DFT results

Within DFT-r2SCAN, Sc2AgIn3 [No. 25] is found to have a n(In 5p) per atom summed over filled states of 2.4 and a centre of gravity of the occupied In 5p states with respect to the Fermi energy of -2.97 eV.
ZrS2 (0001) [P-3m1] on CuSbS2 (001) [Pnma] was studied in r2SCAN+rVV10, where its work of separation equals 0.30 J/m2, its minimum interfacial distance equals 3.19 angstrom and its interfacial dipole shift equals 1.16 eV.
Within r2SCAN+rVV10, ScPTe [No. 25] is found to have a L* (CIELAB colour) of 70, a CIE a* of 0.00, a yellowness (b*) of -1 and a C* (CIELAB color) of 1.
Ni3Ge4 [No. 12] was studied in DFT-r2SCAN, where its plasma frequency ωp equals 4.6 eV, its root mean square electron velocity on the Fermi surface equals 0.52 ×10⁶ m/s, its N_↑(EF) + N_↓(EF) equals 0.43 per eV per atom, its electron-phonon coupling parameter λep equals 0.41, its transport electron-phonon coupling constant equals 0.44 and its phonon energy ħω where cumulative λtr(ω) reaches λtr/2 equals 16 meV.
Within DFT-r2SCAN, Pt2Mo-type VNi2 [Immm] is found to have a maximum phonon frequency of 350 cm-1, an average phonon wavenumber of 213 cm-1, a θD (from mean phonon frequency) of 408 K, a width of the widest forbidden frequency range between phonon bands of 0 cm-1, a zero-point vibrational energy (ZPVE) of 39.6 meV per atom and a specific heat at constant volume at 298 K of 0.405 kJ/(kg K).
Within revPBE, antifluorite Be2C is found to have a single-crystal elastic constant C33 of 558 GPa, a single-crystal elastic constant C44 of 195 GPa and a single-crystal elastic constant C66 of 195 GPa.
In the lab, Co (cubic close-packed (fcc), nanocrystalline, Fm-3m) shows an ordered moment of 1.8 μB (film, 21.6 nm, for Co, 300 K, SQUID magnetometry). fcc Co was studied in DFT-r2SCAN, where its local magnetic moment on Co equals 1.95 μB.
Zr2NiCu [No. 11] was studied in PBEsol+DMFT, where its largest screened d-shell local moment in the paramagnetic phase equals 0.045 μB, its largest instantaneous d-electron local moment equals 1.055 μB and its quasiparticle mass renormalisation equals 1.046.
BaSr3Ti4O12 (101) [No. 123] (terminated by half a plane of BaO over TiO2, from the bulk band edges) was studied in DFT-r2SCAN, where its E_vac − E_CBM equals 2.69 eV.
Within r2SCAN+rVV10, Cs2RbPb2I7 [No. 139] is found to have a zz component of the Cs electric-field-gradient tensor in its principal axis system of -2.69 ×10²¹ V/m², a ηQ(Cs) of 0.00, a Cs quadrupolar coupling magnitude of 0.223 MHz, a highest nuclear quadrupole resonance frequency of cesium of 0.048 MHz, a zz component of the Rb electric-field-gradient tensor in its principal axis system of 0.53 ×10²¹ V/m² and a ηQ(Rb) of 0.00.
Ir2Ga [No. 12] was studied in DFT-r2SCAN, where its n(Ir 5d) per atom summed over filled states equals 7.9, its centre of gravity of the occupied Ir 5d states with respect to the Fermi energy equals -3.46 eV, its n(Ga 4s) per atom summed over filled states equals 1.1, its centre of gravity of the occupied Ga 4s states with respect to the Fermi energy equals -7.77 eV, its n(Ga 4p) per atom summed over filled states equals 2.2 and its centre of gravity of the occupied Ga 4p states with respect to the Fermi energy equals -5.06 eV.
Within DFT-r2SCAN, MgPd5 [No. 65] is found to have a single-crystal elastic constant C11 of 191 GPa, a single-crystal elastic constant C12 of 139 GPa, a single-crystal elastic constant C13 of 145 GPa, a single-crystal elastic constant C22 of 196 GPa, a single-crystal elastic constant C23 of 133 GPa and a single-crystal elastic constant C33 of 195 GPa.
Within DFT-r2SCAN, Ca13Ga14 [C2/m] is found to have an ωp of 1.44 eV, a Fermi velocity vF (rms) of 2.23 ×10⁵ m/s, an interconnect figure of merit ρλ of 57.4 ×10⁻¹⁶ Ω m², an ωp,min of 1.27 eV, a maximum plasma frequency of 1.56 eV and a resistivity–mean free path product along the best axis of 50.0 ×10⁻¹⁶ Ω m².
Si4CSn2Ge [P1] was studied in optPBE-vdW (remark: doubtful: it includes the strain energy of another functional's geometry), where its formation energy per atom equals 0.35 eV atom⁻¹.
Within r2SCAN+rVV10, MnSbSe4 [C2/m] is found to have a volume scaling exponent of the magnetic moment of 0.47 and a B of 30.0 GPa.
Within DFT-r2SCAN, SrAg2GaF8 [No. 10] is found to have a hydrostatic pressure coefficient of the energy gap of -38.0 meV/GPa, a calculated slope of Eg versus the natural logarithm of volume of 1.25 eV, a calculated direct-gap volume deformation potential aV of 0.58 eV, a volume scaling exponent of the magnetic moment of 0.05 and a B of 33.0 GPa.
UCrP [P21/m] was studied in DFT-r2SCAN, where its calculated band gap including spin-orbit coupling equals 0.00 eV.
SrLa2Pt [No. 166] was studied in DFT-r2SCAN, where its Fermi-level density of states g(EF) in the presence of SOC equals 1.12 per eV per atom.
Mg2Ti2WN5 [No. 194] was studied in DFT-r2SCAN, where its formation energy per atom equals -1.44 eV atom⁻¹.
HfTe2 [No. 186] (under biaxial strain of +2% in the (0001) plane, other dimensions fixed) was studied in DFT-HSE06, where its calculated minimum direct band gap equals 1.190 eV.
Within DFT-r2SCAN, La4Ir2In5 [No. 10] is found to have a reflectivity (450 nm) of 51 %, a reflectivity (550 nm) of 55 %, a reflectivity (633 nm) of 58 % and a reflectivity (650 nm) of 59 %.
NiGe [No. 198] was studied in PBEsol+DMFT, where its largest screened d-shell local moment in the paramagnetic phase equals 0.044 μB, its largest instantaneous d-electron local moment equals 0.974 μB and its quasiparticle mass renormalisation equals 1.189.
Within DFT-r2SCAN, YScAu2Ge2 [No. 156] is found to have a softest optical mode frequency at q = 0 (negative if unstable) of 68.58 cm-1.
Ag4Zn5Al2 [No. 10] was studied in DFT-r2SCAN, where its Fermi-level DOS projected onto Ag 4d orbitals (per eV per Ag atom) equals 0.051, its Fermi-level DOS projected onto Zn 3d orbitals (per eV per Zn atom) equals 0.004 and its Fermi-level DOS projected onto Al 3p orbitals (per eV per Al atom) equals 0.30.